First-principles data

When MoNiB in Pnma, No. 62 is calculated with a learned potential, quasi-harmonic to first order, on a structure that the potential relaxed and DFT didn't, the MLIP-predicted CLTE at T = 300 K, averaged over the three axes is 6.8 ppm/K, the linear thermal expansivity α averaged over 300–1000 K with a machine-learned force field is 7.9 ppm/K, the thermodynamic Grüneisen parameter at 300 K computed with a machine-learned interatomic potential is 1.83, the MLIP-predicted isochoric thermal pressure coefficient at 300 K is 6.02 MPa/K, the axial thermal expansivity along a at T = 300 K using a machine-learned force field is 8.1 ppm/K and the coefficient of thermal expansion in the b direction at 300 K calculated with a machine learning interatomic potential is 3.6 ppm/K.
When LaRu<sub>2</sub>Si<sub>2</sub> in I4/mmm, No. 139 is calculated with a learned potential, quasi-harmonic to first order, on a structure that the potential relaxed and DFT didn't, the MLIP-predicted CLTE at T = 300 K, averaged over the three axes is 6.9 ppm/K, the linear thermal expansivity α averaged over 300–1000 K with a machine-learned force field is 7.4 ppm/K, the thermodynamic Grüneisen parameter at 300 K computed with a machine-learned interatomic potential is 1.30, the MLIP-predicted isochoric thermal pressure coefficient at 300 K is 2.71 MPa/K, the axial thermal expansivity along a at T = 300 K using a machine-learned force field is 4.2 ppm/K and the coefficient of thermal expansion in the b direction at 300 K calculated with a machine learning interatomic potential is 4.2 ppm/K.
We ran a learned potential, quasi-harmonic to first order, on a structure that the potential relaxed and DFT didn't on Sc<sub>4</sub>Hf<sub>3</sub>Ga in P-6m2, No. 187 and found that its MLIP-predicted CLTE at T = 300 K, averaged over the three axes is 10.0 ppm/K, its linear thermal expansivity α averaged over 300–1000 K with a machine-learned force field is 10.3 ppm/K, its thermodynamic Grüneisen parameter at 300 K computed with a machine-learned interatomic potential is 1.31, its MLIP-predicted isochoric thermal pressure coefficient at 300 K is 2.36 MPa/K, its axial thermal expansivity along a at T = 300 K using a machine-learned force field is 8.1 ppm/K and its coefficient of thermal expansion in the b direction at 300 K calculated with a machine learning interatomic potential is 8.1 ppm/K.
When MnO2 (P42/mnm) is measured, the linear thermal expansion coefficient is 8.53 10⁻⁶/K (powder, 298 to 673 K, high-temperature in situ X-ray diffraction in air) and the linear thermal expansion coefficient is 9.3 10⁻⁶/K (powder, in the basal plane, 298 to 673 K, high-temperature in situ X-ray diffraction in air). We ran a learned potential, quasi-harmonic to first order, on a structure that the potential relaxed and DFT didn't on beta-MnO2 in P42/mnm and found that its MLIP-predicted CLTE at T = 300 K, averaged over the three axes is 5.2 ppm/K, its linear thermal expansivity α averaged over 300–1000 K with a machine-learned force field is 7.0 ppm/K, its thermodynamic Grüneisen parameter at 300 K computed with a machine-learned interatomic potential is 1.15, its MLIP-predicted isochoric thermal pressure coefficient at 300 K is 3.61 MPa/K, its axial thermal expansivity along a at T = 300 K using a machine-learned force field is 4.8 ppm/K and its coefficient of thermal expansion in the b direction at 300 K calculated with a machine learning interatomic potential is 4.8 ppm/K.
When layered LiCrO<sub>2</sub> is calculated with a learned potential, quasi-harmonic to first order, on a structure that the potential relaxed and DFT didn't, the MLIP-predicted CLTE at T = 300 K, averaged over the three axes is 12.7 ppm/K, the thermodynamic Grüneisen parameter at 300 K computed with a machine-learned interatomic potential is 1.43, the MLIP-predicted isochoric thermal pressure coefficient at 300 K is 5.01 MPa/K, the axial thermal expansivity along a at T = 300 K using a machine-learned force field is 9.2 ppm/K, the coefficient of thermal expansion in the b direction at 300 K calculated with a machine learning interatomic potential is 9.2 ppm/K and the α<sub>c</sub> (300 K, MLIP) is 19.7 ppm/K.
We ran a learned potential, quasi-harmonic to first order, on a structure that the potential relaxed and DFT didn't on ScNb<sub>4</sub>GaSi<sub>3</sub> in P-1, No. 2 and found that its MLIP-predicted CLTE at T = 300 K, averaged over the three axes is 6.9 ppm/K, its linear thermal expansivity α averaged over 300–1000 K with a machine-learned force field is 7.5 ppm/K, its thermodynamic Grüneisen parameter at 300 K computed with a machine-learned interatomic potential is 1.56 and its MLIP-predicted isochoric thermal pressure coefficient at 300 K is 3.47 MPa/K.
When La<sub>3</sub>NbSb<sub>5</sub> in P6<sub>3</sub>/mcm, No. 193 is calculated with a learned potential, quasi-harmonic to first order, on a structure that the potential relaxed and DFT didn't, the MLIP-predicted CLTE at T = 300 K, averaged over the three axes is 14.5 ppm/K, the thermodynamic Grüneisen parameter at 300 K computed with a machine-learned interatomic potential is 2.06, the MLIP-predicted isochoric thermal pressure coefficient at 300 K is 3.06 MPa/K, the axial thermal expansivity along a at T = 300 K using a machine-learned force field is 12.1 ppm/K, the coefficient of thermal expansion in the b direction at 300 K calculated with a machine learning interatomic potential is 12.1 ppm/K and the α<sub>c</sub> (300 K, MLIP) is 19.3 ppm/K.
When ZnGeAs<sub>2</sub> in I-42d, No. 122 is calculated with a learned potential, quasi-harmonic to first order, on a structure that the potential relaxed and DFT didn't, the MLIP-predicted CLTE at T = 300 K, averaged over the three axes is 6.6 ppm/K, the linear thermal expansivity α averaged over 300–1000 K with a machine-learned force field is 7.1 ppm/K, the thermodynamic Grüneisen parameter at 300 K computed with a machine-learned interatomic potential is 0.83, the MLIP-predicted isochoric thermal pressure coefficient at 300 K is 1.42 MPa/K, the axial thermal expansivity along a at T = 300 K using a machine-learned force field is 7.4 ppm/K and the coefficient of thermal expansion in the b direction at 300 K calculated with a machine learning interatomic potential is 7.4 ppm/K.
When Pd3Pb2S2 in R-3m is calculated with PET-OMAD, quasi-harmonic to first order (on a structure that the potential relaxed and DFT didn't), the MLIP-predicted CLTE at T = 300 K, averaged over the three axes is 15.4 ppm/K, the axial thermal expansivity along a at T = 300 K using a machine-learned force field is -2.2 ppm/K, the coefficient of thermal expansion in the b direction at 300 K calculated with a machine learning interatomic potential is -2.2 ppm/K and the α<sub>c</sub> (300 K, MLIP) is 50.6 ppm/K.
When Ir<sub>3</sub>ZnGa<sub>2</sub> in P4/mmm, No. 123 is calculated with a learned potential, quasi-harmonic to first order, on a structure that the potential relaxed and DFT didn't, the MLIP-predicted CLTE at T = 300 K, averaged over the three axes is 9.4 ppm/K, the linear thermal expansivity α averaged over 300–1000 K with a machine-learned force field is 9.8 ppm/K, the thermodynamic Grüneisen parameter at 300 K computed with a machine-learned interatomic potential is 2.30, the MLIP-predicted isochoric thermal pressure coefficient at 300 K is 6.60 MPa/K, the axial thermal expansivity along a at T = 300 K using a machine-learned force field is 9.5 ppm/K and the coefficient of thermal expansion in the b direction at 300 K calculated with a machine learning interatomic potential is 9.5 ppm/K.
We ran a learned potential, quasi-harmonic to first order, on a structure that the potential relaxed and DFT didn't on Zr<sub>2</sub>SnB<sub>2</sub> in P-6m2, No. 187 and found that its MLIP-predicted CLTE at T = 300 K, averaged over the three axes is 6.6 ppm/K, its linear thermal expansivity α averaged over 300–1000 K with a machine-learned force field is 7.7 ppm/K, its thermodynamic Grüneisen parameter at 300 K computed with a machine-learned interatomic potential is 1.47, its MLIP-predicted isochoric thermal pressure coefficient at 300 K is 3.20 MPa/K, its axial thermal expansivity along a at T = 300 K using a machine-learned force field is 6.9 ppm/K and its coefficient of thermal expansion in the b direction at 300 K calculated with a machine learning interatomic potential is 6.9 ppm/K.
We ran PET-OMAD, quasi-harmonic to first order (on a structure that the potential relaxed and DFT didn't) on Y3Tc5NiSi6 in F222 and found that its MLIP-predicted CLTE at T = 300 K, averaged over the three axes is 8.3 ppm/K, its linear thermal expansivity α averaged over 300–1000 K with a machine-learned force field is 9.0 ppm/K, its thermodynamic Grüneisen parameter at 300 K computed with a machine-learned interatomic potential is 1.57, its axial thermal expansivity along a at T = 300 K using a machine-learned force field is 10.5 ppm/K, its coefficient of thermal expansion in the b direction at 300 K calculated with a machine learning interatomic potential is 9.6 ppm/K and its α<sub>c</sub> (300 K, MLIP) is 4.8 ppm/K.
We ran a learned potential, quasi-harmonic to first order, on a structure that the potential relaxed and DFT didn't on ScGa<sub>2</sub> in Imma, No. 74 and found that its MLIP-predicted CLTE at T = 300 K, averaged over the three axes is 15.4 ppm/K, its thermodynamic Grüneisen parameter at 300 K computed with a machine-learned interatomic potential is 1.71, its MLIP-predicted isochoric thermal pressure coefficient at 300 K is 3.78 MPa/K, its axial thermal expansivity along a at T = 300 K using a machine-learned force field is 14.3 ppm/K, its coefficient of thermal expansion in the b direction at 300 K calculated with a machine learning interatomic potential is 18.3 ppm/K and its α<sub>c</sub> (300 K, MLIP) is 13.6 ppm/K.
When BaCu<sub>4</sub>Sb<sub>12</sub> in Im-3, No. 204 is calculated with a learned potential, quasi-harmonic to first order, on a structure that the potential relaxed and DFT didn't, the MLIP-predicted CLTE at T = 300 K, averaged over the three axes is 13.9 ppm/K, the linear thermal expansivity α averaged over 300–1000 K with a machine-learned force field is 14.2 ppm/K, the thermodynamic Grüneisen parameter at 300 K computed with a machine-learned interatomic potential is 1.69, the MLIP-predicted isochoric thermal pressure coefficient at 300 K is 2.74 MPa/K, the axial thermal expansivity along a at T = 300 K using a machine-learned force field is 13.9 ppm/K and the coefficient of thermal expansion in the b direction at 300 K calculated with a machine learning interatomic potential is 13.9 ppm/K.
When NdRu2B2 in Fddd is calculated with PET-OMat, quasi-harmonic to first order (on a structure that the potential relaxed and DFT didn't), the MLIP-predicted CLTE at T = 300 K, averaged over the three axes is 5.4 ppm/K, the linear thermal expansivity α averaged over 300–1000 K with a machine-learned force field is 6.4 ppm/K, the axial thermal expansivity along a at T = 300 K using a machine-learned force field is -4.1 ppm/K, the coefficient of thermal expansion in the b direction at 300 K calculated with a machine learning interatomic potential is 13.2 ppm/K and the α<sub>c</sub> (300 K, MLIP) is 7.2 ppm/K.
We ran PET-OMAD, quasi-harmonic to first order (on a structure that the potential relaxed and DFT didn't) on TaSb in P6/mmm and found that its MLIP-predicted CLTE at T = 300 K, averaged over the three axes is 7.8 ppm/K, its linear thermal expansivity α averaged over 300–1000 K with a machine-learned force field is 8.1 ppm/K, its thermodynamic Grüneisen parameter at 300 K computed with a machine-learned interatomic potential is 1.77, its axial thermal expansivity along a at T = 300 K using a machine-learned force field is 4.9 ppm/K, its coefficient of thermal expansion in the b direction at 300 K calculated with a machine learning interatomic potential is 4.9 ppm/K and its α<sub>c</sub> (300 K, MLIP) is 13.8 ppm/K.
We ran PET-OMAD, quasi-harmonic to first order (on a structure that the potential relaxed and DFT didn't) on NaPd<sub>3</sub>TlSe<sub>2</sub> in R-3m, No. 166 and found that its MLIP-predicted CLTE at T = 300 K, averaged over the three axes is 29.1 ppm/K, its axial thermal expansivity along a at T = 300 K using a machine-learned force field is 11.1 ppm/K, its coefficient of thermal expansion in the b direction at 300 K calculated with a machine learning interatomic potential is 11.1 ppm/K and its α<sub>c</sub> (300 K, MLIP) is 65.0 ppm/K.
When KPd<sub>3</sub>TlS<sub>2</sub> in R-3m, No. 166 is calculated with PET-OMAD, quasi-harmonic to first order (on a structure that the potential relaxed and DFT didn't), the MLIP-predicted CLTE at T = 300 K, averaged over the three axes is 33.0 ppm/K, the axial thermal expansivity along a at T = 300 K using a machine-learned force field is 4.9 ppm/K, the coefficient of thermal expansion in the b direction at 300 K calculated with a machine learning interatomic potential is 4.9 ppm/K and the α<sub>c</sub> (300 K, MLIP) is 89.3 ppm/K.
When MgIrAl in F-43m is calculated with a learned potential, quasi-harmonic to first order, on a structure that the potential relaxed and DFT didn't, the MLIP-predicted CLTE at T = 300 K, averaged over the three axes is 8.6 ppm/K, the linear thermal expansivity α averaged over 300–1000 K with a machine-learned force field is 9.4 ppm/K, the thermodynamic Grüneisen parameter at 300 K computed with a machine-learned interatomic potential is 1.36, the MLIP-predicted isochoric thermal pressure coefficient at 300 K is 2.87 MPa/K, the axial thermal expansivity along a at T = 300 K using a machine-learned force field is 8.6 ppm/K and the coefficient of thermal expansion in the b direction at 300 K calculated with a machine learning interatomic potential is 8.6 ppm/K.
We ran a learned potential, quasi-harmonic to first order, on a structure that the potential relaxed and DFT didn't on Pd2CdIn3 in Pmma and found that its MLIP-predicted CLTE at T = 300 K, averaged over the three axes is 13.3 ppm/K, its linear thermal expansivity α averaged over 300–1000 K with a machine-learned force field is 13.6 ppm/K, its thermodynamic Grüneisen parameter at 300 K computed with a machine-learned interatomic potential is 1.87, its MLIP-predicted isochoric thermal pressure coefficient at 300 K is 3.56 MPa/K, its axial thermal expansivity along a at T = 300 K using a machine-learned force field is 13.3 ppm/K and its coefficient of thermal expansion in the b direction at 300 K calculated with a machine learning interatomic potential is 13.5 ppm/K.